Simulation summary

We ran r²SCAN on Ta₆PtAl (Pm3̄) and found that its energy above hull is 35 meV/atom, its cohesive energy is 7.45 eV/atom, its states at Fermi level is 1.06 per eV per atom, its unenhanced Sommerfeld coefficient is 20.00 mJ/(mol K²), its density is 15.73 g/cm³ and its formation energy with spin-orbit coupling is -0.346 eV/atom.
When FePd₃ (R3̄m) is calculated with r²SCAN, the energy above hull is 64 meV/atom, the cohesive energy is 4.34 eV/atom, the states at Fermi level is 0.70 per eV per atom, the unenhanced Sommerfeld coefficient is 6.64 mJ/(mol K²) and the density is 10.82 g/cm³. Experiment gives FePd3 (Pm-3m) a Sommerfeld coefficient of 32.68 mJ/(mol K²) (atomically ordered alloy).
We ran r²SCAN on MgRhPt₃ (Cmcm) and found that its energy above hull is 87 meV/atom, its cohesive energy is 5.25 eV/atom, its states at Fermi level is 0.73 per eV per atom, its unenhanced Sommerfeld coefficient is 8.55 mJ/(mol K²), its density is 15.84 g/cm³ and its formation energy with spin-orbit coupling is -0.399 eV/atom.
When SrLa₂Pd₄As₄ (Pmmm) is calculated with r²SCAN, the energy above hull is 18 meV/atom, the cohesive energy is 4.54 eV/atom, the states at Fermi level is 0.25 per eV per atom, the unenhanced Sommerfeld coefficient is 6.5 mJ/(mol K²) and the density is 7.74 g/cm³.
When Hf₄RhIr₂ (R3̄m) is calculated with r²SCAN, the energy above hull is 52 meV/atom, the cohesive energy is 7.33 eV/atom, the states at Fermi level is 0.61 per eV per atom, the unenhanced Sommerfeld coefficient is 10.08 mJ/(mol K²), the density is 14.91 g/cm³ and the formation energy with spin-orbit coupling is -0.896 eV/atom.
We ran r²SCAN on TiNi3-type ThPd₃ (P6₃/mmc) and found that its energy above hull is 0.0 meV/atom, its cohesive energy is 5.51 eV/atom, its states at Fermi level is 0.22 per eV per atom, its unenhanced Sommerfeld coefficient is 2.12 mJ/(mol K²), its density is 12.36 g/cm³ and its formation energy with spin-orbit coupling is -0.960 eV/atom. In experiments on it, the formation enthalpy is -344.4 kJ/mol (high-temperature direct synthesis calorimetry).
We ran r²SCAN on Y2Co5Ge4 (Fmmm) and found that its energy above hull is 139 meV/atom, its cohesive energy is 4.68 eV/atom, its states at Fermi level is 0.41 per eV per atom, its unenhanced Sommerfeld coefficient is 10.7 mJ/(mol K²) and its density is 7.33 g/cm³.
When PdInSn₃ (C2/m) is calculated with r²SCAN, the energy above hull is 143 meV/atom, the cohesive energy is 3.38 eV/atom, the states at Fermi level is 0.29 per eV per atom, the unenhanced Sommerfeld coefficient is 3.45 mJ/(mol K²), the density is 7.79 g/cm³ and the formation energy with spin-orbit coupling is -0.116 eV/atom.
We ran r2SCAN+rVV10 on Ba₂Sc₂Sb₂P (I4/mmm) and found that its energy above hull is 45 meV/atom, its cohesive energy is 4.46 eV/atom, its states at Fermi level is 0.81 per eV per atom, its unenhanced Sommerfeld coefficient is 13.30 mJ/(mol K²), its density is 4.90 g/cm³ and its formation energy with spin-orbit coupling is -1.313 eV/atom.
When NiV9O15 (P-1) is calculated with r2SCAN+U, the energy above hull is 16 meV/atom, the states at Fermi level is 0.21 per eV per atom, the unenhanced Sommerfeld coefficient is 12.2 mJ/(mol K²) and the density is 5.00 g/cm³.
We ran r²SCAN on Pr₃Pt₃Sb₄ (I4̄3d) (remark: 4f levels left out) and found that its energy above hull is 38 meV/atom, its states at Fermi level is 0.70 per eV per atom, its unenhanced Sommerfeld coefficient is 16.5 mJ/(mol K²), its density is 9.96 g/cm³ and its formation energy with spin-orbit coupling is -1.127 eV/atom.
When CdFeTeO₆ (P4₂nm) is calculated with r2SCAN+U, the energy above hull is 141 meV/atom, the states at Fermi level is 0.27 per eV per atom, the unenhanced Sommerfeld coefficient is 5.67 mJ/(mol K²), the density is 6.11 g/cm³ and the formation energy with spin-orbit coupling is -1.208 eV/atom.